Computed values

At the BEEF-vdW level, RbNa2Sc(BO3)2 in No. 164 shows a crystal density of 2.73 g/cm^3. At the PBE level, ScZrGe2 (scandium zirconium germanide) in No. 38 shows a V/N of 19.1 Å³/atom. According to PET-OMAD-S (machine-learned potential), wurtzite BP in No. 186 (-1% biaxial strain in the (0001) plane) has a lowest zone-centre optic mode frequency (negative when imaginary) of 188.4 1/cm, a Tr(κL)/3 at 300 K of 467.9 W m-1 K-1, a κph(300 K) perpendicular to the c axis of 506.7 W m-1 K-1, a lattice thermal conductivity parallel to c (300 K) of 390.5 W m-1 K-1 and an average κL at 300 K (isotopically pure) of 514.1 W m-1 K-1. In experiments on unstrained BP (F-43m), the thermal conductivity is 490 W/(m K) (295 K, time-domain thermoreflectance). In experiments on unstrained BP (zincblende, F-43m), the thermal conductivity is 4.6 W/(cm K). At the r2SCAN level, Cu2ZrS3 (copper zirconium sulfide) in No. 164 shows a crystal density of 4.69 g/cm^3, an energy relative to competing phases of 98 meV/atom, an atomization energy per atom of 4.66 eV per atom and a DOS at EF of 0.39 per eV per atom. According to r2SCAN, DyMnSi (dysprosium manganese silicide) in No. 62 (no spin) has a crystal density of 7.93 g/cm^3 and a DOS at EF of 0.819 per eV per atom. According to PBE+D3(BJ), a sheet of ordered In0.5Ga0.5Te (two layers, parallel, Te over a hollow) has an adhesion energy between the two layers of 0.311 J/m². At the r2SCAN+U+V level, MnF3 in C2/c (element: Mn) shows an average Hubbard interaction ⟨U⟩ by the linear-response (LR) method at the r2SCAN level of 6.17 eV and a mean linear-response V (metal–ligand, r2SCAN) of 1.42 eV. According to rev-vdW-DF2, ordered Mg0.75Cd0.25Se in No. 215 has a calculated energy gap of 1.70 eV. According to PET-OMAD-S (machine-learned potential), RbBiS2 (rubidium bismuth sulfide) in No. 166 has a bulk elastic modulus of 40 GPa. According to rigid-ion Morse (force field), ordered Mg0.8Zn0.2O in No. 139 has an elastic tensor component C44 of 108.4 GPa. At the r2SCAN level, BeCl2 in I-43m shows a net magnetization of 0.00 Bohr magnetons per atom. At the r2SCAN level, tetragonal AgGaS2 shows a net magnetization of 0.00 Bohr magnetons per atom. According to r2SCAN, scheelite-type LaAsO4 has a calculated energy gap of 4.94 eV. According to PET-OMat-S+D3(BJ) (machine-learned potential), a sheet of Sb2Se2Te in R3m (2 layers) has a cleaving energy of 0.42 J/m². According to r2SCAN, ThPb in I41/amd has a crystal density of 11.85 g/cm^3, an energy relative to competing phases of 131 meV/atom, an atomization energy per atom of 4.73 eV per atom and a DOS at EF of 0.86 per eV per atom. Measurements on ThPb (I41/amd) find a density of 12.51 g/cm³ (tetragonal, related to α-ThSi2, X-ray density, X-ray powder diffraction). According to r2SCAN+rVV10, intermetallic NaTlBi2 in No. 225 has a V/N of 29.4 Å³/atom. At the PBEsol level, intermetallic TiMo5Pt2 in No. 115 (remark: without LO-TO splitting) shows a highest optical phonon frequency at Γ of 337 1/cm. At the PET-MAD-S 1.6 (machine-learned potential) level, rock-salt CaTe (at 2 GPa) shows a Tr(κL)/3 at 300 K of 11.74 W m-1 K-1 and an average κL at 300 K (isotopically pure) of 12.28 W m-1 K-1. At the r2SCAN level, Fe3BeSi3 in I4mm shows a heat of formation of -0.26 eV per atom. At the PBEsol level, TaMo2CN2 in No. 187 (remark: without LO-TO splitting) shows a highest optical phonon frequency at Γ of 683 1/cm. According to r2SCAN+rVV10, Rb2PdSb2 (rubidium palladium antimonide) in No. 63 has a crystal density of 4.99 g/cm^3, an energy relative to competing phases of -36 meV/atom and an atomization energy per atom of 2.91 eV per atom. According to r2SCAN+rVV10, Li2ClF3 in C2/m has a net magnetization of 0.00 Bohr magnetons per atom. According to r2SCAN+U, LiTi2F6 in F222 has a maximum local magnetic moment of 1.34 Bohr magnetons, a Js of 0.00 T and an E(lowest non-FM order) − E(FM) of -27 meV per magnetic atom. According to PBEsol, Li2CuPb in F-43m (on the lattice of Li2CuSn) has an elastic tensor component C44 of 55.98 GPa, a νH of 0.293, an isotropic aggregate VP of 3.778 km s⁻¹, a transverse acoustic velocity vT in polycrystalline form of 2.044 km s⁻¹ and an elastic-constant Debye temperature TD of 275.4 K.